{"formula": "Na2FeSiSe4", "sg": "I-4", "xc": "r²SCAN", "D_calc [g/cm3]": 3.57, "formation energy with respect to competing phases [meV per atom]": 43, "cohesive energy [eV atom⁻¹]": 3.52}
{"formula": "B1 HfN", "case": "+1.6% [110] uniaxial strain", "xc": "GGA-PBEsol", "remark": "without LO-TO splitting", "ω_max(Γ) [cm^-1]": 507}
{"formula": "TaWTe", "sg": "P4/nmm", "xc": "optB86b-vdW", "V/N [Å³ per atom]": 20.6}
{"formula": "RbZrSe2", "sg": "R-3m", "xc": "r²SCAN+rVV10, from the Fermi surface", "⟨ħω_p⟩ [eV]": 3.43}
{"formula": "SrSb2O6", "sg": "P63/mcm", "xc": "DD-r²SCANH with spin-orbit coupling", "bandgap difference (lowest direct − fundamental, DD-r2SCANH) [eV]": 0.38}
{"formula": "CaNiC", "sg": "P4/mmm", "xc": "r²SCAN", "V/N [Å³ per atom]": 16.0}
{"formula": "Rb2Nb4O5F2", "sg": "I4/mmm", "xc": "PBEsol with the coupling to phonons", "Sommerfeld constant γ [mJ/(mol K²)]": 6.45}
{"formula": "ZnTe", "sg": "F-43m", "xc": "GGA-PBEsol", "bulk elastic modulus [GPa]": 51, "lab value": "bulk modulus = 50.9 GPa"}
{"formula": "YCuTe2", "sg": "P3m1", "xc": "r²SCAN+rVV10", "formation energy [eV atom⁻¹]": -1.05}
{"formula": "AlInGa2Sb4", "sg": "P3m1", "case": "2:2 superlattice", "xc": "GGA-PBEsol", "formation energy [eV atom⁻¹]": -0.08}
{"formula": "LiVO3", "sg": "C2/m", "xc": "HSE06, on the structure from r²SCAN+rVV10", "high-frequency dielectric constant (HSE06)": 3.96}
{"formula": "KLiH2S2", "sg": "P-4m2", "case": "pressurized to 16 GPa", "xc": "r²SCAN", "conduction-band effective mass [mₑ]": 0.26}
{"formula": "α-Ta2C", "xc": "GGA-PBEsol", "C13 [GPa]": 150.2, "C33 [GPa]": 524.0, "C44 [GPa]": 137.8, "Poisson's ratio (Voigt–Reuss–Hill average)": 0.268, "longitudinal sound velocity vl (polycrystalline) [km s⁻¹]": 5.577, "transverse wave speed cT in a polycrystalline solid [km s⁻¹]": 3.140}
{"formula": "KLuHgTe3", "sg": "Cmcm", "xc": "r²SCAN", "D_calc [g/cm3]": 6.47, "formation energy with respect to competing phases [meV per atom]": 35, "cohesive energy [eV atom⁻¹]": 3.16}
{"formula": "cubic ReO3", "sg": "Pm-3m", "case": "-2% biaxial strain in the (111) plane", "xc": "GGA-PBEsol", "average band velocity magnitude at EF [10⁵ m/s]": 8.912, "Drude ħω_p (rms average over x, y and z) [eV]": 5.907, "unscreened plasma energy in the basal plane [eV]": 5.849, "intraband plasma frequency ωp (E ∥ c) [eV]": 6.021, "direction-averaged resistivity scaling figure of merit (ρ0λ) [10⁻¹⁶ Ω m²]": 12.74, "resistivity–mean free path product in the basal plane [10⁻¹⁶ Ω m²]": 12.87, "lab value": "ReO3 (Pm-3m): plasma energy = 5.5 eV (by Drude analysis of optical data, on a bulk sample); unstrained ReO3 (Pm-3m): plasma energy = 5.5 eV"}
{"formula": "Ti3Cd2", "sg": "I4/mmm", "xc": "r²SCAN+rVV10", "total magnetic moment per atom [μB/atom]": 0.00}